Crystal	Space group	Method	Result	measured
ordered CdTe0.875Se0.125	F-43m	r2SCAN+rVV10	mean linear thermal expansion (100 K) 2.2 ppm/K; mean linear thermal expansion (200 K) 4.2 ppm/K; mean linear thermal expansion (300 K) 4.6 ppm/K; mean linear thermal expansion (400 K) 4.8 ppm/K; mean linear thermal expansion (500 K) 4.8 ppm/K; mean linear thermal expansion (700 K) 4.9 ppm/K	-
boron nitride (BN)	F-43m	r²SCAN	mean linear thermal expansion (200 K) 0.6 ppm/K; mean linear thermal expansion (300 K) 1.8 ppm/K; mean linear thermal expansion (400 K) 2.9 ppm/K; mean linear thermal expansion (500 K) 3.7 ppm/K; mean linear thermal expansion (700 K) 4.7 ppm/K; mean linear thermal expansion (1000 K) 5.4 ppm/K	linear thermal expansion coefficient 1.15 10⁻⁶/K (cubic, zinc blende, X-ray measurement)
Mg2HfO4	C2/m	r²SCAN	mean linear thermal expansion (200 K) 5.4 ppm/K; mean linear thermal expansion (300 K) 7.1 ppm/K; mean linear thermal expansion (400 K) 8.1 ppm/K; mean linear thermal expansion (500 K) 8.6 ppm/K; mean linear thermal expansion (700 K) 9.1 ppm/K; mean linear thermal expansion (1000 K) 9.3 ppm/K	-
cubic magnesium nitride	-	r²SCAN	mean linear thermal expansion (100 K) 2.0 ppm/K; mean linear thermal expansion (200 K) 6.3 ppm/K; mean linear thermal expansion (300 K) 8.7 ppm/K; mean linear thermal expansion (400 K) 9.9 ppm/K; mean linear thermal expansion (500 K) 10.6 ppm/K; mean linear thermal expansion (700 K) 11.2 ppm/K	Mg3N2 (Ia-3): linear thermal expansion coefficient 11.4 10⁻⁶/K (film, 100 nm, 300 to 900 K, X-ray diffraction)